[r2SCAN+rVV10] tetragonal Sr3SiO5(110) on an α-CdP2(010) substrate: ideal work of separation = 1.32 J/m2, smallest cross-interface atomic separation = 2.19 Å, interfacial dipole = -1.86 eV
[r²SCAN] Zr2CoRh (Pmc21): magnetization M = 0.00 Bohr magnetons per atom
[HSE] Cd4SSe2Te (P4/mmm) (remark: doubtful: it includes the strain energy of another functional's geometry): ΔEf = -0.53 eV/atom
[r²SCAN] VCrNiPt (Pmmm): number of electrons in occupied 5d states per Pt atom = 8.9, DOS-weighted average of E − EF over occupied Pt 5d states = -4.30 eV
[DD-r2SCANH] Li3ClI2 (Imm2): calculated direct band gap = 6.697 eV
[r2SCAN+rVV10] RbKSiTeS2 (C2/m): valence-band separation Ev1 − Ev2 = 0.00 eV
[r²SCAN] Hf4Ni15Ga (P4/mmm): D(EF) = 0.24 per eV per atom
[r²SCAN] CaAl2As2 (R-3m): hole effective mass (harmonic mean over directions) = 0.196 m₀
[r²SCAN] La4PdAl (P21/m): calculated energy gap = 0.00 eV
[r²SCAN] Rh5GeSi2 (Pbam): ε′(633 nm) = 2.0, ε2 at 633 nm = 26
[r²SCAN] BaMg2(PO4)2 (R-3): convex hull distance ΔE_hull = 0.0 meV/atom, cohesive energy of the solid = 5.66 eV/atom, ρ = 3.97 g/cc
[r²SCAN] Ca2Ag (P-62m): nearest-neighbour bond length d(Ca–Ag) = 3.10 Å
[r2SCAN with HSE06 band edges] Ag2Al2SeS3 (C2), Se_Al: zero-phonon energy for electron capture at a centre of charge 0 = 1.52 eV, relaxation energy for electron capture in charge state 0 = 0.43 eV, average phonon energy for electron capture in charge state 0 = 28 meV, classical activation energy for non-radiative electron capture by a centre of charge 0 = 0.68 eV, vertical emission energy for radiative electron capture by the 0 state = 1.09 eV, emission linewidth at 300 K for electron capture by the 0 charge state = 0.37 eV
[EV93] SrCaGeO4 (Cmcm): calculated direct band gap = 3.359 eV
[r²SCAN] Cr2FeIr6 (Fmmm): average volume per atom = 13.6 Å³ per atom
[r²SCAN] CrFe4Pd (F-43m): bulk modulus B0 = 146 GPa
[r2SCAN+rVV10] In3W4N6 (P-6m2): area-weighted mean surface energy from the Wulff construction = 1.19 J/m2, fractional area of the dominant set of symmetry-equivalent faces on the Wulff polyhedron = 60 %, equilibrium crystal shape (ECS) flatness = 3.18, Wulff shape elongation = 1, sphericity of the Wulff shape = 0.74, energy of formation for a particle 5 nanometres in size = -0.312 eV/atom
[r²SCAN] ordered Na0.8Li0.2I (Immm) (remark: doubtful: two programs disagree under PBEsol): min. optical phonon freq. at Γ (imag. as negative) = -70.74 1/cm
[r²SCAN] Sr2Mg6IrPt (Fm-3m): ε′(633 nm) = 6.4, ε2 at 633 nm = 16
[r²SCAN] cubic titanium(IV) sulfide, +2% (110) biaxial strain: average volume per atom = 20.3 Å³ per atom [lab value: unstrained TiS2 (C2/m): volume = 39.12 Å³/atom (diffraction)]
[r²SCAN] Ti3Ga2 (P4/mbm): average volume per atom = 16.5 Å³ per atom
[r²SCAN] Mo2Ir5Pt (Amm2) (remark: metallic, and in good metals electrons carry most of the heat): Pugh's ratio B/G = 2.04, compressional wave velocity = 5.49 km s⁻¹, shear wave velocity = 2.99 km s⁻¹, mean acoustic wave velocity = 3.34 km s⁻¹, ΘD = 407 K, minimum phonon thermal conductivity = 1.1 W/m-K
[r²SCAN] Hf6Si2P (P-62m): mean net atomic charge of Hf from Bader analysis = 1.00 e, mean net atomic charge of Si from Bader analysis = -1.94 e, mean net atomic charge of P from Bader analysis = -2.13 e
[HSE] Ba3Tb2O5Cl2 (I4/mmm): electronic dielectric constant = 3.49, index of refraction (n) = 1.87, n_max − n_min = 0.016, R (below Eg) = 0.092, optical polarizability = 26.7 Å³ per formula unit